| compound | cell volume [Å³], measured |
|---|---|
| TlTe3Mo3 (P63/m, 14 atoms per cell, diffraction) | 352.8 |